DFT (r2SCAN) predicts that Mg5Au6 (Immm) has a bulk elastic modulus of 88 GPa. DFT (r2SCAN) gives Sc4AuGa3 (Pmm2) a bulk elastic modulus of 86 GPa. DFT (r2SCAN) predicts that Co3InSnS2 (#166) has a bulk elastic modulus of 114 GPa. PET-MAD-S 1.6 (machine-learned potential) predicts that ordered In0.2Sc0.8N (#87) has a bulk elastic modulus of 187 GPa. DFT (r2SCAN) predicts that VAl12 (#204) has a bulk elastic modulus of 90 GPa. r²SCAN+rVV10 predicts that demicheleite-(Cl) (bismuth sulfide chloride) has a bulk elastic modulus of 26 GPa. DFT (PBEsol) predicts that Zr2Cd3 (#129) has a bulk elastic modulus of 90 GPa. DFT (r2SCAN) predicts that TaVGaC (P63mc) has a bulk elastic modulus of 196 GPa. DFT (r2SCAN) gives CaSc(BO3)2 (#148) a bulk elastic modulus of 111 GPa. DFT (r2SCAN) gives Hf4Co3Ru (#139) a bulk elastic modulus of 163 GPa. DFT (r2SCAN) predicts that CaCo4Sn2Ge4 (I-42m) has a bulk elastic modulus of 125 GPa. DFT (r2SCAN) predicts that scandium monoxide (ScO) (#166) has a bulk elastic modulus of 140 GPa. DFT (PBEsol) predicts that Ti3Sn (Pm-3m) has a bulk elastic modulus of 123 GPa. r²SCAN+rVV10 gives La2NTe (#66) a bulk elastic modulus of 48 GPa. DFT (r2SCAN) gives Pu2Ga (P63/mmc) a bulk elastic modulus of 57 GPa. DFT (r2SCAN) gives Sc2ZrSe (#63) a bulk elastic modulus of 88 GPa. DFT (r2SCAN) predicts that NdPd2Si2 (#139) has a bulk elastic modulus of 136 GPa. DFT (r2SCAN) predicts that mercury polonide (HgPo) (#152) has a bulk elastic modulus of 16 GPa. DFT (r2SCAN) predicts that Y2FeIr3 (R-3m) has a bulk elastic modulus of 178 GPa. SevenNet-l3i5 (machine-learned potential) gives Zn3Te2Se (#71) a bulk elastic modulus of 57 GPa. MACE-MPA-0 (machine-learned potential) predicts that ordered Sn0.25Ge0.5Si0.25Se2 (#81) has a bulk elastic modulus of 16 GPa. DFT (r2SCAN) predicts that caesium oxalate (Cs2C2O4) (#14) has a bulk elastic modulus of 24 GPa. r²SCAN+rVV10 predicts that SrYScTe4 (#10) has a bulk elastic modulus of 36 GPa. PET-OMat-S (machine-learned potential) predicts that rock-salt CsH (Fm-3m) has a bulk elastic modulus of 9 GPa. When it is measured, the bulk modulus is 8 GPa (powder, high-pressure X-ray diffraction). r²SCAN+rVV10 gives ReCO4N3H6 (#2) a bulk elastic modulus of 21 GPa. DFT (LDA) gives NaRhS2 (#164) a bulk elastic modulus of 78 GPa. DFT (r2SCAN) gives Cu2GeTeSe2 (Imm2) a bulk elastic modulus of 63 GPa. r²SCAN+rVV10 gives CrTiTe4 (#12) a bulk elastic modulus of 34 GPa. DFT (r2SCAN) predicts that LaCu6 (P21/c) has a bulk elastic modulus of 105 GPa. DFT (PBEsol) gives Ta3WN4 (#187) a bulk elastic modulus of 372 GPa. DFT (r2SCAN) predicts that YPt6Zn (#123) has a bulk elastic modulus of 207 GPa. PET-OMat-S (machine-learned potential) gives BaAuIn2Si (I4mm) a bulk elastic modulus of 50 GPa.